DFT-PBEsol predicts that cubic sodium telluride (Fm$\bar{3}$m, #225) (-1% uniaxial strain along [001]) has a longitudinal wave velocity of the polycrystalline aggregate of 3.429 km s⁻¹, a shear sound speed (polycrystalline) of 1.935 km s⁻¹ and a θ$_D$ from elastic constants of 202.6 K. DFT-PBEsol gives HfTi3Ni4Sn4 (P-43m) a longitudinal wave velocity of the polycrystalline aggregate of 5.373 km s⁻¹, a shear sound speed (polycrystalline) of 3.026 km s⁻¹ and a θ$_D$ from elastic constants of 387.9 K. DFT-PBEsol predicts that tetragonal MgHgS$_2$ (P$\bar{4}$m2, #115) (-1% biaxial strain in the (001) plane) has a longitudinal wave velocity of the polycrystalline aggregate of 4.019 km s⁻¹, a shear sound speed (polycrystalline) of 1.788 km s⁻¹ and a θ$_D$ from elastic constants of 208.9 K. PET-OMAD-S (machine-learned potential) gives BaZn (Pm-3m) a longitudinal wave velocity of the polycrystalline aggregate of 2.883 km s⁻¹, a shear sound speed (polycrystalline) of 1.712 km s⁻¹ and a θ$_D$ from elastic constants of 177.9 K. DFT-PBEsol predicts that Ca3NSb (Pm-3m) (+3.6% uniaxial strain along [001]) has a longitudinal wave velocity of the polycrystalline aggregate of 5.736 km s⁻¹, a shear sound speed (polycrystalline) of 3.660 km s⁻¹ and a θ$_D$ from elastic constants of 423.1 K. PET-MAD-S 1.6 (machine-learned potential) gives cubic AuAgIn (F$\bar{4}$3m, #216) a longitudinal wave velocity of the polycrystalline aggregate of 2.773 km s⁻¹, a shear sound speed (polycrystalline) of 0.493 km s⁻¹ and a θ$_D$ from elastic constants of 59.59 K. DFT-PBEsol predicts that cubic Ni$_3$PtAl$_4$ (Im$\bar{3}$m, #229) has a longitudinal wave velocity of the polycrystalline aggregate of 5.821 km s⁻¹, a shear sound speed (polycrystalline) of 2.922 km s⁻¹ and a θ$_D$ from elastic constants of 420.4 K. DFT-PBEsol predicts that rock-salt barium selenide (-0.5% biaxial strain in the (001) plane) has a longitudinal wave velocity of the polycrystalline aggregate of 3.765 km s⁻¹, a shear sound speed (polycrystalline) of 2.122 km s⁻¹ and a θ$_D$ from elastic constants of 214.9 K. PET-OMAD-S (machine-learned potential) predicts that A15 Mo3Ge (Pm-3n) has a longitudinal wave velocity of the polycrystalline aggregate of 6.246 km s⁻¹, a shear sound speed (polycrystalline) of 3.463 km s⁻¹ and a θ$_D$ from elastic constants of 468.2 K. Experiment gives Mo3Ge (Pm-3n) a Debye temperature of 510 K (polycrystal, calorimetric, low-temperature specific heat). PET-OMAD-S (machine-learned potential) predicts that ZrW3N4 (Pm-3m) has a longitudinal wave velocity of the polycrystalline aggregate of 6.131 km s⁻¹, a shear sound speed (polycrystalline) of 2.864 km s⁻¹ and a θ$_D$ from elastic constants of 440.0 K. DFT-r2SCAN gives cubic NbMo (Pm$\bar{3}$m, #221) (1 + 1 superlattice) a longitudinal wave velocity of the polycrystalline aggregate of 5.906 km s⁻¹, a shear sound speed (polycrystalline) of 2.870 km s⁻¹ and a θ$_D$ from elastic constants of 375.8 K. Experimentally, Nb0.5Mo0.5 (alloy, bcc, Im-3m) has a Debye temperature of 380 K (calorimetric). PET-OMAD-S (machine-learned potential) gives cubic TiAl$_2$ (Fm$\bar{3}$m, #225) a longitudinal wave velocity of the polycrystalline aggregate of 5.444 km s⁻¹, a shear sound speed (polycrystalline) of 2.183 km s⁻¹ and a θ$_D$ from elastic constants of 274.1 K. PET-MAD-S 1.6 (machine-learned potential) gives rock-salt hafnium monocarbide (Fm$\bar{3}$m, #225) a longitudinal wave velocity of the polycrystalline aggregate of 5.998 km s⁻¹, a shear sound speed (polycrystalline) of 3.735 km s⁻¹ and a θ$_D$ from elastic constants of 528.0 K. Measurements on HfC (Fm-3m) find a Debye temperature of 461 K (NaCl type, 298 K, diffraction, X-ray Debye-Waller factors). DFT-PBEsol predicts that rhombohedral germanium monotelluride (-0.8% biaxial strain in the (0001) plane) has a longitudinal wave velocity of the polycrystalline aggregate of 3.791 km s⁻¹, a shear sound speed (polycrystalline) of 2.336 km s⁻¹ and a θ$_D$ from elastic constants of 259.1 K. When unstrained GeTe (rhombohedral, R3m) is measured, the longitudinal speed of sound is 3.384 km/s (ceramic, 300 K, ultrasonic flaw detector) and the transverse speed of sound is 1.959 km/s (ceramic, 300 K, ultrasonic flaw detector). When unstrained GeTe (trigonal, distorted NaCl, R3m) is measured, the Debye temperature is 205 K (calorimetric, 3-D Debye fit to heat capacity, 50 K to room temperature). PET-OMAD-S (machine-learned potential) gives rock-salt potassium chloride a longitudinal wave velocity of the polycrystalline aggregate of 3.900 km s⁻¹, a shear sound speed (polycrystalline) of 2.194 km s⁻¹ and a θ$_D$ from elastic constants of 232.9 K. Experimentally, KCl (Fm-3m) has a longitudinal speed of sound of 3.92 km/s (298 K), a transverse speed of sound of 2.18 km/s (sylvite, isotropic polycrystalline average) and a Debye temperature of 227 K (298 K, calorimetric, room temperature fit). PET-MAD-S 1.6 (machine-learned potential) predicts that cubic Laves phase LaRh$_2$ has a longitudinal wave velocity of the polycrystalline aggregate of 4.355 km s⁻¹, a shear sound speed (polycrystalline) of 2.068 km s⁻¹ and a θ$_D$ from elastic constants of 260.6 K. PET-OMAD-S (machine-learned potential) gives FeSi-type TcSi a longitudinal wave velocity of the polycrystalline aggregate of 6.786 km s⁻¹, a shear sound speed (polycrystalline) of 3.581 km s⁻¹ and a θ$_D$ from elastic constants of 504.2 K. PET-OMAD-S (machine-learned potential) predicts that cubic palladium (Fm$\bar{3}$m, #225) (at 8 GPa) has a longitudinal wave velocity of the polycrystalline aggregate of 4.773 km s⁻¹, a shear sound speed (polycrystalline) of 1.846 km s⁻¹ and a θ$_D$ from elastic constants of 258.4 K. Experimentally, Pd (Fm-3m) at ambient pressure has a transverse speed of sound of 1.958 km/s (298 K, quasi-isotropic) and a Debye temperature of 271 K (calorimetric, limit T to 0 K). Experimentally, Pd (fcc, Fm-3m) at ambient pressure has a longitudinal speed of sound of 4540 m/s (293 K). DFT-PBEsol predicts that cubic SrCa$_3$Te$_4$ (Pm$\bar{3}$m, #221) has a longitudinal wave velocity of the polycrystalline aggregate of 3.953 km s⁻¹, a shear sound speed (polycrystalline) of 2.305 km s⁻¹ and a θ$_D$ from elastic constants of 238.6 K. PET-OMAD-S (machine-learned potential) gives Heusler ZrNi$_2$Ga (Fm$\bar{3}$m, #225) a longitudinal wave velocity of the polycrystalline aggregate of 4.728 km s⁻¹, a shear sound speed (polycrystalline) of 1.743 km s⁻¹ and a θ$_D$ from elastic constants of 246.0 K. In experiments on it, the Debye temperature is 300 K (cubic L2_1 Heusler, calorimetric, low-temperature specific heat in field above Hc2). DFT-PBEsol gives tetragonal Y$_2$BiAs (P4/mmm, #123) a longitudinal wave velocity of the polycrystalline aggregate of 4.202 km s⁻¹, a shear sound speed (polycrystalline) of 2.424 km s⁻¹ and a θ$_D$ from elastic constants of 266.7 K. DFT-PBE gives cubic CdPb$_3$F$_8$ (Pm$\bar{3}$m, #221) a longitudinal wave velocity of the polycrystalline aggregate of 3.724 km s⁻¹, a shear sound speed (polycrystalline) of 1.717 km s⁻¹ and a θ$_D$ from elastic constants of 225.0 K. DFT-PBEsol predicts that 3C-silicon carbide has a longitudinal wave velocity of the polycrystalline aggregate of 12.10 km s⁻¹, a shear sound speed (polycrystalline) of 7.630 km s⁻¹ and a θ$_D$ from elastic constants of 1147 K. Experiment gives it a longitudinal speed of sound of 11.2 km/s (cubic) and a Debye temperature of 1200 K (3C, 300 K). Experiment gives SiC (phase not stated) a transverse speed of sound of 7.3 km/s. DFT-PBEsol predicts that trigonal InAlP$_2$ (P3m1, #156) (+0.8% biaxial strain in the (0001) plane) has a longitudinal wave velocity of the polycrystalline aggregate of 5.747 km s⁻¹, a shear sound speed (polycrystalline) of 3.173 km s⁻¹ and a θ$_D$ from elastic constants of 369.8 K. DFT-PBEsol gives beta-cristobalite SiO2 (I-42d) (-1.5% biaxial strain in the (110) plane) a longitudinal wave velocity of the polycrystalline aggregate of 5.233 km s⁻¹, a shear sound speed (polycrystalline) of 3.482 km s⁻¹ and a θ$_D$ from elastic constants of 462.6 K. Experiment gives unstrained SiO2 (amorphous) a longitudinal speed of sound of 5.93 km/s. Experiment gives unstrained SiO2 (amorphous, vitreous silica) a transverse speed of sound of 3750 m/s (ultrasonics). Experiment gives unstrained SiO2 (low quartz, P3121) a Debye temperature of 574 K (from elastic constants, from averaged shear and compressional velocities). DFT-PBEsol predicts that cubic Ru$_3$Mo (Pm$\bar{3}$m, #221) has a longitudinal wave velocity of the polycrystalline aggregate of 6.859 km s⁻¹, a shear sound speed (polycrystalline) of 3.854 km s⁻¹ and a θ$_D$ from elastic constants of 532.1 K. PET-OMAD-S (machine-learned potential) predicts that cubic ScCu$_2$Al (Fm$\bar{3}$m, #225) has a longitudinal wave velocity of the polycrystalline aggregate of 5.396 km s⁻¹, a shear sound speed (polycrystalline) of 2.803 km s⁻¹ and a θ$_D$ from elastic constants of 384.1 K. DFT-PBEsol gives alpha-tin (-3% biaxial strain in the (001) plane) a longitudinal wave velocity of the polycrystalline aggregate of 3.663 km s⁻¹, a shear sound speed (polycrystalline) of 1.947 km s⁻¹ and a θ$_D$ from elastic constants of 200.4 K. In experiments on unstrained Sn (I41/amd), the longitudinal speed of sound is 3.32 km/s (293 K, isotropic solid) and the transverse speed of sound is 1.67 km/s (298 K). In experiments on unstrained Sn (gray, Fd-3m), the Debye temperature is 210 K (calorimetric, low-temperature limit). PET-OMAD-S (machine-learned potential) gives cubic niobium monoxide (Pm$\bar{3}$m, #221) (at 1.5 GPa) a longitudinal wave velocity of the polycrystalline aggregate of 7.372 km s⁻¹, a shear sound speed (polycrystalline) of 4.013 km s⁻¹ and a θ$_D$ from elastic constants of 578.8 K. Measurements on NbO (ordered defect NaCl, Pm-3m) at ambient pressure find a Debye temperature of 657 K (calorimetric, extrapolated to 0 K). PET-MAD-S 1.6 (machine-learned potential) gives cubic RuTi (Pm$\bar{3}$m, #221) (on the lattice of RuAl) a longitudinal wave velocity of the polycrystalline aggregate of 6.804 km s⁻¹, a shear sound speed (polycrystalline) of 3.756 km s⁻¹ and a θ$_D$ from elastic constants of 526.8 K. DFT-PBE gives rock-salt rubidium chloride (Fm$\bar{3}$m, #225) a longitudinal wave velocity of the polycrystalline aggregate of 3.025 km s⁻¹, a shear sound speed (polycrystalline) of 1.694 km s⁻¹ and a θ$_D$ from elastic constants of 167.7 K. In the lab, it shows a longitudinal speed of sound of 3.077 km/s (isotropic speed), a transverse speed of sound of 1.657 km/s (NaCl structure, polycrystal, derived from elastic constants and density, VRH average) and a Debye temperature of 165 K. DFT-PBEsol predicts that rhombohedral Cd$_2$TiSnO$_6$ (R3, #146) has a longitudinal wave velocity of the polycrystalline aggregate of 5.755 km s⁻¹, a shear sound speed (polycrystalline) of 2.689 km s⁻¹ and a θ$_D$ from elastic constants of 389.1 K.